First-principles data

Crystal & Symmetry & Theory & Result & experiment \\
\hline
C5H16N2O11S2U & P-1 & r2SCAN+rVV10 shifted to the HSE06 gap & long-wavelength refractive index 1.67; ε_inf 2.79; n(589 nm) 1.69; long-wavelength refractive-index anisotropy 0.050; Δn at 589 nm 0.049; Abbe coefficient 41 & - \\
C5H8N4O4 & Cc & r2SCAN+rVV10 shifted to the HSE06 gap & long-wavelength refractive index 1.65; ε_inf 2.71; n(589 nm) 1.67; long-wavelength refractive-index anisotropy 0.219; Δn at 589 nm 0.234; Abbe coefficient 41 & - \\
calcium cobalt hafnium oxide Ca2CoHfO6 & P2_1/c & r2SCAN+U shifted to the HSE06 gap & long-wavelength refractive index 2.38; ε_inf 5.64; n(589 nm) 2.59; long-wavelength refractive-index anisotropy 0.027; Δn at 589 nm 0.039; Abbe coefficient 6.4 & - \\
CaMnGeO4 & Pnma & r2SCAN+U shifted to the HSE06 gap & long-wavelength refractive index 1.78; ε_inf 3.16; n(589 nm) 1.80; long-wavelength refractive-index anisotropy 0.058; Δn at 589 nm 0.063; Abbe coefficient 39 & - \\
silver bismuth selenide Ag5BiSe4 & Immm & r2SCAN shifted to the HSE06 gap & long-wavelength refractive index 3.60; ε_inf 13.0; n(589 nm) 4.26; long-wavelength refractive-index anisotropy 0.539; Δn at 589 nm 0.305; optical absorption edge at 1 μm⁻¹ (direct transitions only) 0.83 eV & - \\
diindium tritelluride & Cc & r2SCAN+rVV10 shifted to the HSE06 gap & long-wavelength refractive index 2.97; ε_inf 8.83; n(589 nm) 3.59; long-wavelength refractive-index anisotropy 0.114; Δn at 589 nm 0.246; optical absorption edge at 1 μm⁻¹ (direct transitions only) 1.42 eV & - \\
silver bismuth palladium fluoride AgBiPdF6 & P4_2nm & r2SCAN shifted to the HSE06 gap & long-wavelength refractive index 1.75; ε_inf 3.05; n(589 nm) 1.81; long-wavelength refractive-index anisotropy 0.027; Δn at 589 nm 0.020; Abbe coefficient 12 & - \\
indium tin telluride In2SnTe4 & P-42m & r2SCAN+rVV10 shifted to the HSE06 gap & long-wavelength refractive index 3.18; ε_inf 10.1; n(589 nm) 3.37; long-wavelength refractive-index anisotropy 0.118; Δn at 589 nm 0.646; optical absorption edge at 1 μm⁻¹ (direct transitions only) 1.23 eV & - \\
uranium titanium bromide UTiBr6 & C2/m & r2SCAN+U+rVV10 shifted to the HSE06 gap & long-wavelength refractive index 2.39; ε_inf 5.70; long-wavelength refractive-index anisotropy 1.004; Δn at 589 nm 2.152; optical absorption edge at 1 μm⁻¹ (direct transitions only) 1.25 eV & - \\
magnesium metasilicate & Pna2_1 & r2SCAN shifted to the HSE06 gap & long-wavelength refractive index 1.62; ε_inf 2.62; n(589 nm) 1.63; long-wavelength refractive-index anisotropy 0.003; Δn at 589 nm 0.003; Abbe coefficient 81 & MgSiO3 (Pbca): electronic permittivity = 2.76 (along a, 60 K, polarised infrared reflectance); MgSiO3 (clinoenstatite): refractive index = 1.66 (at 589 nm, single value); MgSiO3 (enstatite, Pbca): size of the birefringence = 0.01 (at 589 nm) \\
AlCmO3 & R-3c & r2SCAN shifted to the HSE06 gap & long-wavelength refractive index 2.01; ε_inf 4.05; n(589 nm) 2.04; long-wavelength refractive-index anisotropy 0.025; Δn at 589 nm 0.025; Abbe coefficient 57 & - \\
strontium chromium oxide Sr3Cr2O8 & C2 & r2SCAN+U shifted to the HSE06 gap & long-wavelength refractive index 2.03; ε_inf 4.12; n(589 nm) 2.23; long-wavelength refractive-index anisotropy 0.068; Δn at 589 nm 0.136; optical absorption edge at 1 μm⁻¹ (direct transitions only) 2.34 eV & - \\